[SevenNet-0 (machine-learned potential)] CsCl-type PdCa (space group Pm-3m): cell volume per atom = 22.1 Å^3/atom
[r2SCAN] cubic ordered Mg0.75Cd0.25S (space group P-43m): bulk elastic modulus = 60 GPa
[r²SCAN+rVV10] monoclinic Ag2HgSiSe4 (space group Pc): cell volume per atom = 25.3 Å^3/atom
[a learned potential, which relaxed it where DFT didn't] Y2Ru2In (space group P4/mbm): MLFF-relaxed volume = 20.92 Å^3/atom, formation energy after relaxation with a machine-learned potential only = -0.375 eV/atom, MLIP E_hull (MLIP-relaxed structure) = 64 meV per atom
[r2SCAN] trigonal SrBeAsH (space group P3m1): crystal density = 4.38 g/cc
[GW (G0W0 from PBE)] hexagonal boron nitride (BN) (space group P-6m2): calculated smallest direct gap = 5.909 eV; vs experimental value: BN (hexagonal (h-BN), P63/mmc): smallest direct gap 6.45 eV (film, doped, 300 K, photocurrent excitation spectroscopy)
[r2SCAN] Cs5Al2F11 (space group P4mm): magnetic moment = 0.00 μ_B/atom
[HSE06] KHPO3F (space group P21): calculated Eg^dir = 7.59 eV
[r2SCAN] trigonal PrRuTcO6 (space group P312) (remark: 4f moments left out): maximum local magnetic moment = 1.50 Bohr magnetons, volume magnetization μ0M = 0.00 T
[PBE] tetragonal CsSn2Cl5 (space group I4/mcm): cell volume per atom = 33.1 Å^3/atom; vs experimental value: volume 30.91 Å³/atom (diffraction)
[PBE] RbCaF3 (space group Pm-3m): cell volume per atom = 18.4 Å^3/atom; vs experimental value: volume 17.56 Å³/atom (diffraction)
[r²SCAN+rVV10] tetragonal LiTl3Bi (space group I4mm): magnetic moment = 0.00 μ_B/atom
[PBE+U] Cu2Mn3O8 (space group C2/m): formation enthalpy = -1.42 eV/atom
[VASP (PBEsol)] 4H-SiC, doped with 10^18.35 cm⁻³ Al, grown at 2100 °C with anion share 1 and 10^−4 bar of hydrogen, annealed at 1600 °C (remark: hydrogen from H2 or its compound with the anion, whichever gives it the lower chemical potential): log₁₀ of the valence-band hole concentration in cm⁻³ = 17.71, EA − EV = 0.160 eV, log10 of the solubility limit in cm⁻³ = 20.62, chemical-potential supersaturation = -1.56 eV
[r2SCAN] Na4SrSI4 (space group P4/nmm): formation enthalpy = -1.65 eV/atom
[HSE06@PBE] tetragonal YGaN2 (space group I-42d): calculated VBM–CBM gap = 3.70 eV
[optB86b-vdW] LiCu5Br6 (space group P3m1): formation enthalpy = -0.44 eV/atom
[r²SCAN+rVV10] monoclinic GeBrF5 (space group C2/c): formation enthalpy = -1.96 eV/atom
[LDA] Heusler ScPd2In (space group Fm-3m): calculated VBM–CBM gap = 0.00 eV
[PET-OMat-S (machine-learned potential)] tetragonal NbRuRhGa (space group P4mm): arithmetic mean of the Voigt and Reuss shear moduli = 55.75 GPa, VRH-averaged elastic modulus E = 153.2 GPa, c11 = 260.4 GPa, c12 = 161.2 GPa, c13 = 189.4 GPa, c33 = 228.7 GPa
[r²SCAN+D4, averaged at 300 K] LiBiO2 (space group Pnma): avg. mh* = 0.70 m_0
[r²SCAN+rVV10] cinnabar (mercury(II) sulfide): crystal density = 8.11 g/cc, energy relative to competing phases = -158 meV per atom, cohesive energy of the solid = 2.15 eV/atom; vs experimental value: density 8.12 g/cm³ (cinnabar, 293 K); HgS (F-43m): cohesive energy 95 kcal/mol (four-coordinate structure)
[r²SCAN+rVV10] rock-salt CaS (space group Fm-3m), -1% uniaxial strain along [001]: cell volume per atom = 22.7 Å^3/atom; vs experimental value: unstrained CaS (Fm-3m): volume 23.03 Å³/atom (diffraction)
[r2SCAN] cubic ScAg2Ga (space group Fm-3m): crystal density = 7.82 g/cc, energy relative to competing phases = 69 meV per atom, cohesive energy of the solid = 3.44 eV/atom, DOS at EF = 0.35 per eV per atom
[r2SCAN] rhombohedral K3Au3Bi2 (space group R-3m): high-frequency dielectric constant ε∞ (r2SCAN) = 11.96
[LDA] rhombohedral Sb2SSeTe (space group R3m), (0001) plane strained biaxially by -0.75%: calculated smallest direct gap = 0.592 eV
[PBE] rhombohedral RbAcS2 (space group R-3m): magnetic moment = 0.00 μ_B/atom
[phonons alone in PBEsol, at 300 K] hexagonal niobium(II) sulfide (NbS) (space group P-6m2): electron mean free path at 300 K = 5.2 nm
[PBE] cubic LaRhBi (space group F-43m): magnetic moment = 0.00 μ_B/atom
[PBE] orthorhombic Ca2CO2F4 (space group Cmc21): crystal density = 2.31 g/cc, energy relative to competing phases = 57 meV per atom, cohesive energy of the solid = 5.51 eV/atom
[PBEsol] CdI2-type palladium ditelluride, neutral O interstitial, 27-atom supercell, Pd-rich conditions: ΔEf = 0.07 eV
[r²SCAN+rVV10] NiSe (space group P4/nmm): formation enthalpy = -0.26 eV/atom; vs experimental value: NiSe (phase not stated): formation enthalpy -14.1 kcal/mol (298 K)